Simulation summary

compound, space group, case, theory, result, experiment
magnesium thioaluminate, "R-3m, no. 166", -, rev-vdW-DF2, V/N 21 A^3/atom, MgAl2S4 (Pnma): volume 19.10 Å³/atom (diffraction)
TaCrP, "Pnma, no. 62", "(210) facet, outermost layer P, subsurface Ta", r²SCAN, mean in-plane tensile surface stress 1.5 N/m, -
Sr2CaWO6, "C2/m, no. 12", -, r²SCAN, b-axis electron effective mass 0.70 mₑ; electron effective mass me* at 6° from c 0.92 mₑ; CB effective mass me* at 6° from the a* direction 4.4 mₑ, -
BaGd2NiO5, "Immm, no. 71", -, r2SCAN+U, Ni a-axis RMS displacement at 298 K 0.052 Å; root-mean-square displacement of nickel atoms along b at 298 K 0.090 Å; root-mean-square displacement of nickel along the c axis at 298 K 0.078 Å; O a-axis RMS displacement at 298 K 0.087 Å; root-mean-square displacement of oxygen atoms along b at 298 K 0.099 Å; root-mean-square displacement of oxygen along the c axis at 298 K 0.085 Å, -